First-principles data

With HSE, we obtain for InScYN₃ (P3m1, no. 156) (-2.25% biaxial strain in the (10-10) plane, other dimensions held) a calculated E_gap of 2.14 eV. With HSE, we obtain for Pa₂ThNa₃Te₆ (P1̄, no. 2) a calculated E_gap of 0.00 eV. Calculations on orthorhombic Bi₅O₇I with HSE yield a calculated E_gap of 3.70 eV. Experimentally, it has a band gap of 2.59 eV (orthorhombic, powder, UV-Vis diffuse reflectance). With HSE, we obtain for YAg16Al7B8O32 (I-4) a calculated E_gap of 1.89 eV. With HSE, we obtain for MnH₃C₇O₃ (P1̄, no. 2) a calculated E_gap of 3.87 eV. With r2SCAN+U, we obtain for Cr₂CoBaO₈ (C2/m, no. 12) a calculated E_gap of 1.78 eV. With HSE12, we obtain for SrPbSe2 (R-3m) a calculated E_gap of 2.35 eV. With optB88-vdW, we obtain for AuAgSb (F-43m) a calculated E_gap of 0.00 eV. With rVV10, we obtain for C₁₂F₈AuN₅O₃ (C2, no. 5) a calculated E_gap of 1.26 eV. Calculations on Si₂C₃ (Imma, no. 74) (on the lattice of Ge2C3) with HSE06+D3(BJ) yield a calculated E_gap of 0.00 eV. Calculations on CdPb₃Se₂Te₂ (R3m, no. 160) with WC yield a calculated E_gap of 0.53 eV. Calculations on AuBi₃O₆ (Cmc2₁, no. 36) with HSE yield a calculated E_gap of 2.80 eV. Calculations on C₁₆H₂₀CuMo₆N₆O₂₂ (P1̄, no. 2) with r2SCAN+rVV10 yield a calculated E_gap of 1.29 eV. With GGA-PBEsol, we obtain for Ba3La4O9 (R32) a calculated E_gap of 2.91 eV. With HSE, we obtain for TiBi₂Tl₃Te₆ (C2/m, no. 12) a calculated E_gap of 0.82 eV. Calculations on MnCs₂P₂Se₆ (P2₁/c, no. 14) with r2SCAN+rVV10 yield a calculated E_gap of 1.82 eV. Measurements on MnCs2P2Se6 (P21/c) find a band gap of 2.19 eV (powder, 295 K, diffuse reflectance).